First-principles data

At the r2SCAN level, BaSr(O₂)₂ [C2/m] shows a density of 5.13 g/cm³, an energy above competing phases of 37 meV/atom and a cohesive energy of 4.59 eV/atom.
In experiments on ZnO2 (Pa-3), the band gap is 4.6 eV (nanostructure, optical absorption). According to HSE06, ZnO2 [Pa-3] has a calculated band gap of 4.47 eV.